## O₇Pr₂Sc₂Sr (I4/mmm, #139)
hybrid DFT (HSE06) results
remark: 4f levels left out
calculated band gap: 5.07 eV

## Sr7Zr(BO3)6 (R-3), La on Sr's site, site 3a at 0 0 0
r2SCAN with HSE06 band edges results
remark: further charges may be stable
unpaired electrons (charge +1): 0.00
unpaired electrons (charge 0): 1

## PdAlO2 (R-3m)
DFT (r2SCAN) results
quadrupole coupling size (O): 3.54 MHz
highest NQR line (O): 1.06 MHz

## Lu₅O₁₂Y₃ (I2₁2₁2₁, #24)
DFT (r2SCAN) results
largest Pockels coefficient: 0.14 pm/V
largest n3r: 1.08 pm/V
largest n3r over the permittivity along the field: 0.08 pm/V

## Al₂BIn₂P₅ (I4̄m2, #119)
MACE-MPA-0 (machine-learned potential) results
lowest optical phonon at the zone centre (negative if imaginary): 56.58 cm⁻¹

## Pr2SnS5 (Pbam)
hybrid DFT (HSE06) results
remark: 4f levels left out
calculated least direct gap: 0.71 eV

## LaRhSn₅ (P4/mmm, #123)
DFT (r2SCAN) results
absorption of a small sphere in water (400 to 700 nm): 12 μm²/μm³
absorption of a small sphere in water (700 to 1350 nm): 3.5 μm²/μm³

## InKS₂ (P3m1, #156)
hybrid DFT (HSE06) results
formation energy: -0.90 eV per atom

## K₂O₆OsSr (Fm3̄m, #225)
DFT (PBEsol) results
remark: doubtful: two programs disagree under PBEsol
calculated band gap: 1.01 eV

## Be2PN3 (Cmc21), Si on N's site, site 4a at 0 0.35 0.86
r2SCAN with HSE06 band edges results
remark: further charges may be stable
zero phonon line (hole capture at charge -1): 3.76 eV

## Au₃LiNa₂ (P6₃/mmc, #194)
DFT (r2SCAN) results
elastic constant (C11): 121 GPa
elastic constant (C12): 57.8 GPa
elastic constant (C13): 28.0 GPa
elastic constant (C33): 71.9 GPa
elastic constant (C44): 15.6 GPa

## As₄Be₂SiSn (I4̄, #82), V_Si
r2SCAN with HSE06 band edges results
remark: further charges may be stable
transition level above valence band (+1/0): 0.05 eV
transition level below conduction band (+1/0): 1.26 eV

## NaCdScF6 (P42nm)
DFT (r2SCAN) results
electrons per atom (filled shells, Cd 4d): 9.9
band centre from the valence band top (filled shells, Cd 4d): -4.36 eV
electrons per atom (filled shells, Sc 3d): 1.0
band centre from the valence band top (filled shells, Sc 3d): -2.04 eV
electrons per atom (filled shells, F 2p): 5.7
band centre from the valence band top (filled shells, F 2p): -1.39 eV

## CdO₄Pd₃ (Pm3̄n, #223)
r2SCAN + SOC results
remark: The undoped crystal's own electrons and holes change the coefficient by 10 μV/K or more up to 10²⁰ per cm³ at 300 K, up to 10²¹ at 600 K and up to 10²¹ at 900 K, and the second set's often at heavier doping and lower temperature too. Those values, of which some even have their sign reversed, hang on the overlap, and on giving electrons and holes the same relaxation time. r2SCAN can close a real gap
undoped conductivity over relaxation time (300 K): 14 ×10¹⁸ per Ω m s
undoped conductivity over relaxation time (600 K): 25 ×10¹⁸ per Ω m s
undoped conductivity over relaxation time (900 K): 35 ×10¹⁸ per Ω m s

## Cs2AgBiBr6 (Fm-3m)
r2SCAN+D3 results
elastic constant C33: 46.1 GPa
elastic constant C44: 8.3 GPa
elastic constant C66: 8.3 GPa
measured: C44 10.1 GPa (single crystal, 293 K, Brillouin light scattering)

## dioptase (CuSiO₃·H₂O)
HSE06+D3 results
volume: 9.8 Å³ per atom
measured: volume 9.99 Å³/atom (diffraction)

## As₄BeMgSn₂ (I4̄, #82), Al_Sn, Wyckoff 2d, x = 0, y = 0.5, z = 0.75
hybrid DFT (HSE06) results
transition level above valence band (0/-1): 0.04 eV
transition level below conduction band (0/-1): 1.23 eV

## GeSiS4 (I-4)
G₀W₀@r2SCAN results
calculated excess of the least direct gap over the band gap by G0W0, before the exciton: 0.22 eV

## CaF₈LiU (I4̄, #82)
r2SCAN+U results
distance to the next valence band of its spin: 1.82 eV
distance to the valence top of the other spin: 1.89 eV

## K2BrI (P4/mmm)
hybrid DFT (HSE06) results
mean electron effective mass: 0.36 electron masses

## BiInO₆SbY (R3, #146), external pressure of 2 GPa
r2SCAN+D3(BJ) results
static dielectric constant: 16.1

## Se₂Sr₂Te (I4/mmm, #139)
SG4 results
volume: 29.6 Å³ per atom

## Au₂LaSc (P4/mmm, #123)
DFT (r2SCAN) results
nearest neighbours (Sc–Au): 2.89 Å
nearest neighbours (La–Au): 3.31 Å

## Ir₂MgNi (C2/m, #12)
DFT (r2SCAN) results
formation energy: -0.14 eV per atom

## InGa4NAs4 (R3m)
GFN1-xTB (tight binding) results
volume: 21.6 Å³ per atom

## half-Heusler AsLiMg
PET-OMat-S (machine-learned potential) results
volume: 19.9 Å³ per atom

## Na₂RbS₆Sc₃ (Cm, #8), using the RbNa₂Sc₃Se₆ cell parameters
hybrid DFT (HSE06) results
remark: doubtful: a control may not isolate what it is meant to, or may not be quite as described; without LO-TO splitting
highest zone-center phonon frequency: 318 cm⁻¹

## BaHAsO4·H2O (Pbca)
DFT (r2SCAN) results
mean Bader basin volume (Ba): 24.7 Å³
mean Bader basin volume (H): 1.6 Å³
mean Bader basin volume (As): 8.0 Å³
mean Bader basin volume (O): 17.4 Å³

## Cu₄PdSr (F4̄3m, #216)
DFT (r2SCAN) results
states at the Fermi level per eV per atom of its element (Sr 4d): 0.28
states at the Fermi level per eV per atom of its element (Pd 4d): 0.14
states at the Fermi level per eV per atom of its element (Cu 3d): 0.055

## Bi2SiO5 (Cmc21), Sn on Bi's site, in the growth that favours it most
r2SCAN with HSE06 band edges results
remark: further charges may be stable
formation energy with Fermi level at valence band top (charge 0): 2.06 eV
formation energy with Fermi level at valence band top (charge -1): 4.27 eV

## alpha-F₃Ga
MS2 results
calculated least direct gap: 5.52 eV
measured: band gap 9.8 eV

## Na₃OS₃V (Cmc2₁, #36), mobile holes (h⁺)
r2SCAN + SOC results
highest power factor over relaxation time (300 K): 4.2 ×10¹⁰ W/(m K² s)
highest power factor over relaxation time (600 K): 5.5 ×10¹⁰ W/(m K² s)
highest power factor over relaxation time (900 K): 6.9 ×10¹⁰ W/(m K² s)